{"formula": "TiInAgTe3", "sg": "P21/m, No. 11", "xc": "HSE", "theoretical E_gap [eV]": 0.18}
{"formula": "lanthanum tantalum oxynitride", "sg": "P1, No. 1", "xc": "HSE", "theoretical E_gap [eV]": 2.27, "experiment": "LaTaON2 (C2/m): band gap 1.99 eV (powder, diffuse reflectance)"}
{"formula": "Al2CuAgS4", "sg": "I-4, No. 82", "xc": "HSE", "theoretical E_gap [eV]": 3.04}
{"formula": "beta-quartz silica", "xc": "HSE", "theoretical E_gap [eV]": 7.49, "experiment": "SiO2 (amorphous, fused silica): band gap 9.0 eV (298 K)"}
{"formula": "Sn4Cu2In", "sg": "R-3m, No. 166", "xc": "HSE", "theoretical E_gap [eV]": 0.00}
{"formula": "Ac4N2O2BrCl", "sg": "C222, No. 21", "xc": "HLE17", "theoretical E_gap [eV]": 1.95}
{"formula": "AcSeI", "sg": "P4/nmm", "xc": "HSE", "theoretical E_gap [eV]": 3.38}
{"formula": "Zn4HgCd3Se8", "sg": "R3m, No. 160", "xc": "HSE", "theoretical E_gap [eV]": 1.13}